Calculated properties

Compound & Symmetry & measured & Theory & Result \\
\hline
PdIr6Cr & No. 123 & - & PBEsol+DMFT & electronic heat capacity coefficient 21.960 mJ/(mol K²) \\
Pd2YSi2 & No. 139 & - & PET-OMAD-S (machine-learned potential) & lowest zone-centre optic mode frequency (negative when imaginary) 107.6 cm^-1; mean coefficient of linear thermal expansion at T = 300 K 11.29 ×10⁻⁶ K⁻¹; Gruneisen gamma at 300 K 1.965; Cp at 300 K 116.15 J/(mol K); entropy at 298.15 K 153.40 J/(mol K) \\
Cr2Ta & No. 227 & formation enthalpy -27 kJ/mol, or -0.0932 eV per atom (at 298 K, from earlier thermochemical measurements); Cr2Ta (C14, P63/mmc): density 11.2 g/cm³ & r2SCAN & ΔE_hull 60 meV per atom; atomization energy per atom 4.92 eV atom⁻¹; DOS(EF) 0.82 per eV per atom; γ_bare 5.79 mJ/(mol K²); density 11.56 g/cm^3; ΔEf with SOC 0.052 eV atom⁻¹ \\
CuDy3GeS7 & No. 173 & - & r2SCAN & vibrational contribution to the entropy at 50 K 41 J/(mol K); vibrational contribution to the entropy at 100 K 122 J/(mol K); vibrational contribution to the entropy at 200 K 266 J/(mol K); vibrational contribution to the entropy at 298 K 370 J/(mol K); vibrational contribution to the entropy at 600 K 569 J/(mol K); vibrational contribution to the entropy at 1000 K 719 J/(mol K) \\